Calculated properties

compound  symmetry  method  result  experiment
CuNa2F6  P4_2/mnm  DFT-r2SCAN  calculated Eg (direct) 0.41 eV  -
NaZnSiO4H  P2_12_12_1  DFT-HSE06  calculated Eg (direct) 5.38 eV  -
TlLiS2  I4/mcm  DFT-r2SCAN  calculated Eg (direct) 1.42 eV  -
Ba4S3Cl2  C2/m  DFT-HSE06  calculated Eg (direct) 3.78 eV  -
wolframite-type WMgO4  -  DFT-HSE06  calculated Eg (direct) 4.84 eV  band gap = 4.06 eV (wolframite, monoclinic)
Ge4Te3I2  P-3m1  DFT-HSE06  calculated Eg (direct) 0.87 eV  -
Ga2SbSeBr  Pmn21  DFT-HSE06  calculated Eg (direct) 1.25 eV; D_calc 4.40 g/cm^3  -
PbCa2I6  R-3m  DFT-HSE06  calculated Eg (direct) 3.35 eV  -
MoO3H  P1  DFT-HSE06  calculated Eg (direct) 1.64 eV  -
Be4Te3Se  P-4m2  DFT-r2SCAN  calculated Eg (direct) 2.30 eV  -
BaAcScHfO6  I-4  DFT-r2SCAN  calculated Eg (direct) 4.64 eV  -
WSeBr4  I4  DFT-HSE06  calculated Eg (direct) 2.18 eV  -
HgTlF2  C2/m  DFT-HSE06  calculated Eg (direct) 2.61 eV  -
LaYO6C2  Cm  DFT-HSE06  calculated Eg (direct) 4.69 eV; D_calc 4.52 g/cm^3  -
LaSrO2I  Cmcm  DFT-HSE06  calculated Eg (direct) 4.63 eV; D_calc 5.17 g/cm^3; ΔE vs. competing phases -26 meV per atom  -
WCu2O4  Fmm2  DFT-HSE06  calculated Eg (direct) 1.73 eV; D_calc 6.68 g/cm^3  WCu2O4 (P1): band gap = 1.97 eV (powder, diffuse reflectance)
BiBr  C2/m  DFT-HSE06  calculated Eg (direct) 1.26 eV  -
AlMgPS  Pmc2_1  DFT-r2SCAN  calculated Eg (direct) 2.71 eV  -
Sn2ClF3  P2_13  DFT-HSE06  calculated Eg (direct) 4.52 eV; calculated electronic band gap Eg with SOC included 4.46 eV  -
Rb3AuS  P63/mmc  DFT-HSE06  calculated Eg (direct) 2.64 eV  -
GaTl2NaF6  P2_1  DFT-HSE06  calculated Eg (direct) 4.81 eV  -
SnI2F2  Cmce  DFT-HSE06  calculated Eg (direct) 1.34 eV  -
VNBr2  C2/m  HSE06+D3  calculated Eg (direct) 3.08 eV; D_calc 4.18 g/cm^3  -
Bi2RbF7  Cmm2  DFT-HSE06  calculated Eg (direct) 5.75 eV  -
VRa2O3F3  Cm  DFT-HSE06  calculated Eg (direct) 5.01 eV  -
CaSnO3  Pnma  DFT-PBE  calculated Eg (direct) 2.46 eV  -
Nb2BiGdO8  C2  DFT-r2SCAN  calculated Eg (direct) 3.45 eV  -
Sr3CoC3N3  P6_3/m  DFT-HSE06  calculated Eg (direct) 2.02 eV  -
Ti2CaN2Cl4  C2/m  DFT-HSE06  calculated Eg (direct) 3.27 eV  -
MnO2  Pa-3  r2SCAN+U  calculated Eg (direct) 1.14 eV  MnO2 (P42/mnm): band gap = 0.26 eV (powder)
stibioclaudetite (SbAsO3)  P21/c  DFT-HSE06  calculated Eg (direct) 4.65 eV; calculated electronic band gap Eg with SOC included 4.51 eV  -
Sr2P2S6  P2_1/c  DFT-HSE06  calculated Eg (direct) 4.25 eV  -